La2Pt2Sn (Cmmm) / r2SCAN / average volume per atom: 25.2 Å³ per atom
Ca2NiOsO6 (P2_1/c, No. 14) / r2SCAN+U / heat of formation: -2.17 eV atom⁻¹
Li2AuZn (F-43m, No. 216) / PBEsol / intrinsic resistivity at 300 K: 9.2 μΩ cm
LuZn2Al (Fm-3m) / r2SCAN / r2SCAN electron-phonon resistivity at room temperature in the lowest-resistivity direction: 18.01 μΩ cm / resistivity ratio of the least conductive to the most conductive direction at the r2SCAN level: 1 / Ziman resistivity ρe-ph at T = 77 K (r²SCAN): 3.56 μΩ cm / r2SCAN phonon-limited TCR at room temperature: 0.35 % per K / Drude momentum relaxation time at room temperature calculated with r²SCAN: 13.2 fs / ħω_p (r²SCAN): 4.54 eV
MnFeO2(OH)2 (Cc, No. 9) / r2SCAN+U / largest altermagnetic band splitting: 0.25 eV / average altermagnetic spin splitting: 0.067 eV / energy of the lowest non-altermagnetic order relative to the lowest altermagnetic order: 2.7 meV per magnetic atom
NiRuBeSi (F-43m, No. 216) / r2SCAN / average volume per atom: 10.7 Å³ per atom
chalcopyrite CdGeP2 (I-42d) / r2SCAN / average volume per atom: 22.4 Å³ per atom; vs measured: volume 22.15 Å³/atom (diffraction)
In2GeAs2 (Imm2, No. 44) / r2SCAN / calculated density: 5.48 g cm⁻³ / decomposition energy ΔEd (compound minus competing phases): 50 meV/atom / cohesive energy per atom: 3.15 eV atom⁻¹